Calculated properties

alpha-mercuric iodide; r2SCAN+rVV10; dE_g/dP: -71.9 meV/GPa; calculated volumetric deformation potential of the energy gap: 1.07 eV; calculated a_V (lowest direct gap): 1.07 eV; bulk modulus under hydrostatic loading: 14.9 GPa; vs experiment: bulk modulus = 15.08 GPa (tetragonal, 293 K, adiabatic, Hill average of single-crystal elastic constants, ultrasonic pulse)
AgCd2(BO3)2 in #2; r2SCAN; DOS effective mass m_d* of the conduction band: 8.5 m0; conduction-band effective DOS at 300 K: 6.2e+20 cm⁻³; separation between the lowest conduction band and the next one of the same spin: 2.42 eV; hole effective mass m_p*: 8.9 m0; hole DOS mass m_dh: 7.4 m0; effective density of states in the valence band at 300 K: 5.1e+20 cm⁻³
FrIO3 in #160; HSE06; calculated smallest direct band-gap energy E_g,dir: 4.43 eV; calculated fundamental gap including spin–orbit effects: 4.19 eV; calculated minimum vertical band gap in the presence of SOC: 4.19 eV
amorphous Sn0.75W0.13In0.12O2.07; r2SCAN+rVV10 (remark: a learned potential made the glass); harmonic specific heat at 500 K: 0.425 kJ/(kg K); harmonic specific heat at 600 K: 0.440 kJ/(kg K)
Zr5In2Sn in I4/mmm; PET-OMat-S (machine-learned potential); volume: 22.3 Å^3/atom
LiTlPo in P4/nmm; r2SCAN+rVV10; ΔE_f: -0.60 eV/atom
amorphous Al62Y15Zr13La10 oxide; r2SCAN+rVV10 (remark: a learned potential made the glass; this method failed its lab check; its conductivities tend to be low); Allen-Feldman thermal conductivity at 600 K: 1.17 W m-1 K-1
CaYPt2P2 in #164; r2SCAN; bulk modulus: 115 GPa
SiSeS in #59; HSE06; calculated smallest direct band-gap energy E_g,dir: 1.94 eV; calculated fundamental gap including spin–orbit effects: 1.48 eV
ordered MgS0.8Se0.2 in #139; PBEsol; hole effective mass (harmonic mean over directions): 0.462 m0; Voigt–Reuss–Hill shear modulus: 52.12 GPa; VRH Young's modulus: 126.8 GPa; elastic constant C11: 144.0 GPa; elastic constant C12: 40.78 GPa
Sr5Ta4O15 in P-3c1; r2SCAN; effective LO phonon energy ħω_LO: 65 meV
VW4C3 in I4/mcm; r2SCAN; DOS within ~0.4 eV of E_F: 0.444 states/eV per atom
GdTa7O19 in #188; r2SCAN, at 300 K with vibrations; vibrationally corrected r²SCAN volume at 300 K: 12.47 Å^3/atom
LiGaPb2O6 in #162, (10-10) slab, 14.0 Å thick; MACE-MPA-0 (machine-learned potential); E_surf: 0.98 J m-2
Cr in Im-3m, (100) surface, ending in Cr over Cr; r2SCAN; outward displacement of the outermost Cr atoms relative to the slab centre: 0.02 Å
NiPt3Cu12 in #123; r2SCAN; average Bader volume of Ni: 11.6 Å3; average Bader volume of Pt: 17.6 Å3; average Bader volume of Cu: 10.9 Å3
Ca3AuSn3 in C2/m; r2SCAN; shear modulus G: 30 GPa; elastic modulus (E): 76 GPa
Sc4FeCo3 in #123; rMS-RPBEl (remark: doubtful); DOS within ~0.2 eV of E_F: 0.562 states/eV per atom
chalcopyrite CdSnAs2 in I-42d, +3% uniaxial strain along [110], other dimensions held; PBEsol; lowest zone-centre optic mode frequency (negative when imaginary): 43.12 1/cm
BaAgF6 in #12; PBEsol; DOS within ~0.2 eV of E_F: 0.467 states/eV per atom
BaAuO2 in #12, for T = 300 K; r2SCAN; median speed of heat-carrying phonons along the lowest-κ direction: 1.2 km s⁻¹; median relaxation time τ of the heat carriers in the most thermally resistive direction: 15 ps
Ba2BiTaO6 in #148, strained +2.4% in shear between [1-100] and [0001]; HSE12; calculated band gap E_g: 3.89 eV; vs experiment: Ba2BiTaO6 (R-3): band gap = 3.2 eV (film, 40 nm, optical absorption)
InSb3SSe5 in #8; r2SCAN+D3(BJ)-ATM; volume: 26.7 Å^3/atom
zinc-blende cupric oxide, -1.2% axial strain in the [110] direction; HSE06; DOS within ~0.2 eV of E_F: 0.824 states/eV per atom; mean Fermi speed: 3.962 10⁵ m/s; strain energy E_s: 0.258 meV per atom; stress along the uniaxial loading direction (positive for tension): -0.329 GPa